First-principles data

| Compound | Theory | Mean atomic volume Vat (T = 300 K) [A^3/atom] | Density at 300 K [g cm⁻³] | Static-lattice bulk modulus [GPa] | expt. |
|---|---|---|---|---|---|
| hP12-WB2 | DFT-r2SCAN | 9.22 | 12.33 | 334 | volume = 8.91 Å³/atom (diffraction), bulk modulus = 349 GPa (powder, ultrasonic); WB2 (hexagonal): density = 12.75 g/cm³ |